Formula; Symmetry; Case; experimental value; Theory; Remark; Result
ZrTi2AlB; P4/mmm; -; -; HSEsol; -; minimum optical phonon frequency ω_min at the Γ point (imaginary modes negative) 174.5 1/cm
La2Hg5Ga3; Cmmm; -; -; r²SCAN; -; "mass density 10.04 g/cm3; signed distance to the hull of all other phases (positive above) 96 meV atom⁻¹; cohesive energy Ec 2.26 eV atom⁻¹; Fermi-level density of states 0.54 per eV per atom"
Ca2MgZn3Al4; P-4m2; -; -; r²SCAN; -; "lightness (L*) 81; a* (CIELAB colour) 1; CIE 1976 b* coordinate 0.00; CIELAB chroma 1"
ZrMnAl; Imma; -; -; r²SCAN; -; "mean atoms-in-molecules (AIM) basin volume for Zr 17.0 Å³; mean atoms-in-molecules (AIM) basin volume for Mn 18.5 Å³; mean atoms-in-molecules (AIM) basin volume for Al 16.6 Å³"
GeTiSe3; R-3; two-dimensional (2D) nanosheet, 1 layer; -; LDA; doubtful: it includes the strain energy of another functional's geometry; formation enthalpy -0.62 eV atom⁻¹
BaSr2Pd; Cmcm; (001) surface, 15.5 Å film; -; HSE12s; doubtful: it includes the strain energy of another functional's geometry; specific surface energy 0.33 J/m^2
EuPt4In; F-43m; K substituting for Eu, 1 in 4; -; PBEsol; -; substitution energy E_sub 3.10 eV
CsNpTe2; P63/mmc; -; -; r2SCAN+rVV10 shifted to the HSE06 gap; -; "theoretical absorption onset energy minus bandgap 0.45 eV; photon energy at which the direct absorption coefficient reaches 10 μm⁻¹ 2.24 eV; direct absorption coefficient at 589 nm 7.0 per μm; theoretical maximum power conversion efficiency of a 0.5 μm thick solar cell from direct absorption 17.8 %"
HfRu/ZnO (000-1); -; -; -; r²SCAN; -; interfacial energy -1.48 J/m^2
La3ZnIn; Cmcm; -; -; r²SCAN; -; "ρλ figure of merit along the worst transport axis 44.7 ×10⁻¹⁶ Ω m²; transport spin polarisation 11 %"
gallia; R-3; at 9 GPa; -; r²SCAN; -; relative volume change -4.309 %
copper aluminium ditelluride; Pm; valence-band holes; -; r2SCAN+SOC; The undoped crystal's own electrons and holes change the coefficient by 10 μV/K or more up to 10¹⁸ per cm³ at 900 K, and the second set's often at heavier doping and lower temperature too. Those values hang on the gap, and on giving electrons and holes the same relaxation time. r2SCAN usually makes a gap too narrow. HSE06 gives these bands a gap of 1.30 eV; "Seebeck coefficient at 300 K and a carrier concentration of 1e+18 cm⁻³ 406 μV K⁻¹; Seebeck coefficient at 300 K and a carrier concentration of 1e+19 cm⁻³ 220 μV K⁻¹; Seebeck coefficient at 300 K and a carrier concentration of 1e+20 cm⁻³ 94 μV K⁻¹; Seebeck coefficient at 300 K and a carrier concentration of 1e+21 cm⁻³ 45 μV K⁻¹"
Rb2ZrH6; Ama2; -; -; r²SCAN; -; electron effective mass 1.50 mₑ
SiTeCl; C2/m; -; -; HSE06; -; "theoretical direct gap Eg^dir 2.61 eV; theoretical band-gap energy (incl. SOC) 2.13 eV; theoretical min. direct gap (incl. SOC) 2.63 eV"
La2GeS; R-3m; -; -; r2SCAN+rVV10; -; formation enthalpy -1.72 eV atom⁻¹
Sr3Ca5Mn7FeO24; Cm; -; -; r2SCAN+U; -; "4d-projected local density of states at the Fermi level per eV per strontium atom 0.002; 3d-projected local density of states at the Fermi level per eV per calcium atom 0.002; 3d-projected local density of states at the Fermi level per eV per manganese atom 0.020; 3d-projected local density of states at the Fermi level per eV per iron atom 0.20; 2p-projected local density of states at the Fermi level per eV per oxygen atom 0.061"
SrPdTeO6(11-20) surface; P312; 2 O termination above O; -; r²SCAN; -; "energy of filled surface states above the top of the valence band 1.13 eV; energy of the lowest unoccupied surface state below the CBM 0.46 eV; direction-averaged surface stress (tensile positive) 0.5 N/m"
Pb2(IO3)(PO4); P21/c; -; -; r²SCAN; -; "electron effective mass along [010] 1.0 mₑ; effective electron mass at 4° to the a direction 1.1 mₑ; electron effective mass along a direction 4° from the reciprocal axis c* 12 mₑ"
K2Cd3F8; C2/m; -; -; r2SCAN shifted to the HSE06 gap; -; "refractive index extrapolated to infinite wavelength 1.44; high-frequency relative permittivity 2.06; refractive index at 589 nm 1.45; birefringence Δn at long wavelengths 0.018; birefringence at 589 nm 0.019; reciprocal dispersive power 71"
Ti6AlSi; P-6m2; -; -; r²SCAN; -; total magnetic moment per atom 0.00 μ_B/atom
Y3ScPt4Ag4; Cm; +2.4% uniaxial strain along [100]; -; r²SCAN; -; average volume per atom 19.9 A^3/atom
C26H18Cl2N2Pd; P-1; -; -; r2SCAN+rVV10; -; "mean atoms-in-molecules (AIM) basin volume for N 11.5 Å³; mean atoms-in-molecules (AIM) basin volume for H 6.5 Å³; mean atoms-in-molecules (AIM) basin volume for Pd 16.7 Å³; mean atoms-in-molecules (AIM) basin volume for C 10.3 Å³; mean atoms-in-molecules (AIM) basin volume for Cl 33.1 Å³"
cubic gallium(III) antimonide; -; defect pair of a Be dopant on a Ga site and a Be dopant on a Ga site; -; HSE06; -; "pairing energy for EF at the VBM (energy released on pairing) -0.26 eV; pairing energy for EF at midgap (energy released on pairing) -0.26 eV; pairing energy for EF at the CBM (energy released on pairing) -0.26 eV; pairing energy for neutral defects (energy released on pairing) -0.26 eV"
tin(IV) oxide; P42/mnm; -; electronic permittivity 4.05 (average over crystal directions); r²SCAN; a coarse k-mesh leaves it low; ion-clamped dielectric constant 4.1
AcAlNpO6; P312; -; -; r2SCAN+U; -; "magnitude of the Np spin magnetic moment with spin-orbit coupling 0.98 Bohr magnetons; total spin mag. moment incl. SO coupling 0.94 μB per formula unit"
ZnTa2N4(310) surface; Fd-3m; -; -; r²SCAN; -; specific surface energy 1.76 J/m^2
V3O4F2; Pc; -; -; r2SCAN+U; -; stiffness matrix element C46 -2.6 GPa
Ge0.96875Sn0.03125/Si0.46875Ge0.4375Sn0.09375 heterojunction, coherently strained to (001)-oriented Ge; -; -; -; HSE06+SOC; -; "conduction band lineup (second layer measured from the first layer) -0.105 eV; valence band lineup (first layer measured from the second layer) 0.279 eV; theoretical energy gap of the first layer 0.614 eV; theoretical energy gap of the second layer 0.788 eV"
ZrRh2Au; P4/mmm; start: PBEsol; -; G₀W₀@PBEsol; -; "inelastic lifetime τ of 2 eV electrons from PBEsol-based G0W0 12.8 fs; electron IMFP at 2 eV from PBEsol-based G0W0 2.9 nm; quasihole lifetime at 2 eV from one-shot GW on top of PBEsol 4.4 fs; PBEsol+G₀W₀ inelastic mean free path (IMFP) of 2 eV holes 1.3 nm; electron IMFP at 5 eV from PBEsol-based G0W0 1.4 nm"
Ba2Sr6Au(111) surface; Fm-3m; 21.1 Å film; -; HSE06; doubtful; average DOS within approximately ±0.2 eV of the Fermi level 1.089 states/eV per atom
KLiBeF4; P63; valence-band holes; -; r2SCAN+SOC; The holes are so heavy that they may hop rather than move in bands, which the calculation assumes; "Seebeck coefficient at 900 K and a carrier concentration of 1e+18 cm⁻³ 894 μV K⁻¹; Seebeck coefficient at 900 K and a carrier concentration of 1e+19 cm⁻³ 696 μV K⁻¹; Seebeck coefficient at 900 K and a carrier concentration of 1e+20 cm⁻³ 498 μV K⁻¹; Seebeck coefficient at 900 K and a carrier concentration of 1e+21 cm⁻³ 299 μV K⁻¹"
Ba2IrSi; P-3m1; -; -; r²SCAN; -; "ratio of absorption cross-section to particle volume for a small sphere suspended in water at wavelengths of 400 to 700 nm 15 μm²/μm³; ratio of absorption cross-section to particle volume for a small sphere suspended in water at wavelengths of 700 to 1350 nm 4.0 μm²/μm³"